{"formula": "Mg7S2Se3Te2", "sg": "R3m", "case": "+1% biaxial strain in the (0001) plane", "xc": "DFT (PBEsol)", "lattice constant a [angstrom]": 4.274, "cell parameter along the c axis [angstrom]": 72.40, "calculated density [g/cc]": 3.160, "average nearest-neighbour interatomic distance [angstrom]": 2.555, "smallest first-neighbour distance of magnesium [angstrom]": 2.444, "first-shell Mg bond distance (max.) [angstrom]": 2.782}
{"formula": "LuPPt", "sg": "Amm2", "xc": "DFT (r2SCAN)", "lattice constant a [angstrom]": 3.793, "unit-cell parameter b [angstrom]": 4.074, "cell parameter along the c axis [angstrom]": 7.049, "calculated density [g/cc]": 12.23, "average nearest-neighbour interatomic distance [angstrom]": 2.573, "average distance from Pt to its 3 nearest neighbors [angstrom]": 2.351}
{"formula": "FeO3Tm", "sg": "Pnma", "xc": "r2SCAN+D3", "lattice constant a [angstrom]": 5.550, "unit-cell parameter b [angstrom]": 7.518, "cell parameter along the c axis [angstrom]": 5.175, "experiment": "a = 5.576, b = 7.584, c = 5.251 Å (diffraction, on the paper's own axes)"}
{"formula": "Ca8Zn6CdSn", "sg": "Cmmm", "xc": "DFT (r2SCAN)", "remark": "doubtful: the k-mesh, or the interpolation on it, may be too coarse", "lattice constant a [angstrom]": 7.368, "unit-cell parameter b [angstrom]": 14.82, "cell parameter along the c axis [angstrom]": 7.446}
{"formula": "FePdNi6", "sg": "P-6m2", "xc": "DFT (PBEsol)", "lattice constant a [angstrom]": 5.017, "cell parameter along the c axis [angstrom]": 4.075, "calculated density [g/cc]": 9.615, "average nearest-neighbour interatomic distance [angstrom]": 2.475}
{"formula": "CoNb4PdTi6", "sg": "I4/mmm", "case": "biaxially strained by +1% in the (110) plane", "xc": "DFT (PBEsol)", "lattice constant a [angstrom]": 4.412, "cell parameter along the c axis [angstrom]": 19.63, "calculated density [g/cc]": 7.167, "average nearest-neighbour interatomic distance [angstrom]": 2.724, "smallest first-neighbour distance of palladium [angstrom]": 2.672, "first-shell Pd bond distance (max.) [angstrom]": 2.672}
{"formula": "CdO2Sn", "sg": "P2_1/m", "case": "Tl_Sn (site 1 of 2), on 1 of 8 sublattice sites", "xc": "r2SCAN+D3(BJ)", "lattice constant a [angstrom]": 6.072, "unit-cell parameter b [angstrom]": 5.634, "cell parameter along the c axis [angstrom]": 7.699, "mean dopant–neighbour distance over the 4 closest atoms [angstrom]": 2.556, "per-atom volume change ΔV/V_0 [%]": 0.384}
{"formula": "Al3Pt4Zn", "sg": "I4/mmm", "xc": "DFT (r2SCAN)", "lattice constant a [angstrom]": 4.011, "cell parameter along the c axis [angstrom]": 14.21, "calculated density [g/cc]": 13.46, "average nearest-neighbour interatomic distance [angstrom]": 2.653, "minimum distance between any two atoms [angstrom]": 2.635}
{"formula": "1T'-TaTe2", "case": "under 6 GPa pressure", "xc": "r2SCAN+D3(BJ)", "lattice constant a [angstrom]": 14.10, "unit-cell parameter b [angstrom]": 3.571, "cell parameter along the c axis [angstrom]": 9.029, "calculated density [g/cc]": 10.12, "average nearest-neighbour interatomic distance [angstrom]": 2.707, "smallest first-neighbour distance of tantalum [angstrom]": 2.641, "experiment": "TaTe2 (C2/m): a = 14.76, b = 3.63, c = 9.32 Å (X-ray diffraction at room temperature, on the paper's own axes); TaTe2 (C2/m) at ambient pressure: density 9.4 g/cm³"}
{"formula": "Bi3S2SbTe4", "sg": "R3m", "case": "biaxially strained by -2.4% in the (0001) plane", "xc": "HSE06+D3", "lattice constant a [angstrom]": 4.107, "cell parameter along the c axis [angstrom]": 62.05, "calculated density [g/cc]": 7.273, "average nearest-neighbour interatomic distance [angstrom]": 2.933, "smallest first-neighbour distance of tellurium [angstrom]": 2.982, "first-shell Te bond distance (max.) [angstrom]": 3.223}
{"formula": "CuPN2", "sg": "I-42d", "case": "-0.8% biaxial strain in the (110) plane", "xc": "DFT (r2SCAN)", "lattice constant a [angstrom]": 4.457, "cell parameter along the c axis [angstrom]": 7.631, "calculated density [g/cc]": 5.369, "average nearest-neighbour interatomic distance [angstrom]": 1.751, "smallest first-neighbour distance of phosphorus [angstrom]": 1.643, "first-shell P bond distance (max.) [angstrom]": 1.645, "experiment": "unstrained CuPN2 (I-42d): a = 4.503, c = 7.616 Å (powder X-ray diffraction)"}
{"formula": "HfS6VZr", "sg": "Cm", "case": "magnetic ordering: ferromagnetic", "xc": "rVV10", "lattice constant a [angstrom]": 13.13, "unit-cell parameter b [angstrom]": 3.592, "cell parameter along the c axis [angstrom]": 8.437, "calculated density [g/cc]": 4.434, "average nearest-neighbour interatomic distance [angstrom]": 2.479, "interaxial angle β in the conventional cell [deg]": 105.0}